crystal  space group  case  theory  result  experiment
SmRu2Ge2  I4/mmm, tetragonal  (001) facet, outermost layer a half layer of Sm, subsurface Ge  r²SCAN  isotropic surface stress f (tensile positive) 0.3 N/m  -
C4H8I4Sn  P-42_1c, tetragonal  -  optPBE-vdW  cell volume per atom 19.6 Å³/atom  volume = 19.25 Å³/atom (298 K, diffraction)
LaMg2Co9  R-3m  -  r²SCAN  magnetic moment on the lanthanum atom -0.23 Bohr magnetons; magnetic moment on the magnesium atom -0.10 Bohr magnetons  -
BaLaCuTeSeS  Pnma  -  r2SCAN+rVV10 shifted to the HSE06 gap  theoretical blueshift of the absorption onset from the bandgap 0.33 eV; direct optical absorption onset E_onset at 10 μm⁻¹ 2.74 eV; 589 nm absorption coefficient due to k-conserving transitions 2.1 per μm; maximum theoretical PV efficiency for a 0.5-micrometer-thick absorber (direct absorption only) 19.7 %  -
Pt2Te3  R-3m, rhombohedral  -  r²SCAN  phonon energy ħω below which 50% of the resistivity ρ(77 K) arises 9.7 meV  -
Sc4C2SbP  P-6m2, hexagonal  -  LDA  near-Fermi-level density of states (DOS, window half-width ≈ 0.2 eV) 0.296 states/eV per atom  -
Mn3Fe2Nb(PO4)6  P1  -  r2SCAN+U  energy above the convex hull 65 meV atom⁻¹; density ρ 3.48 g/cm³  -
NbO2I  Pnma, orthorhombic  for T = 600 K  r2SCAN+rVV10  median group velocity of heat-carrying phonons along the direction of highest thermal conductivity 2.4 km s⁻¹; median relaxation time of heat-carrying phonons along the highest-κ direction 2.3 ps  -
SrIrGa2  Pmmn  -  r²SCAN  ħω_p (intraband, unscreened) 3.36 eV; minimum unscreened plasma energy over polarizations 1.68 eV; lowest plasmon energy 13.75 eV; localized surface plasmon resonance quality factor −ε_1/ε_2 at 633 nm 0.22; solar absorptance α_s (opaque) 46 %; T_lum (film thickness 10 nm) 38 %  -
ordered In2Se2.5S0.5  Imm2, orthorhombic  -  r²SCAN  magnetization M 0.00 μB/atom  -
Ti4Rh2Pd3  C2/m, monoclinic  -  r²SCAN  magnetization M 0.17 μB/atom  -
V4Co2Ir3  C2/m  -  r²SCAN  ⟨V_Bader⟩(V) 9.4 Å³; ⟨V_Bader⟩(Co) 11.8 Å³; ⟨V_Bader⟩(Ir) 18.5 Å³  -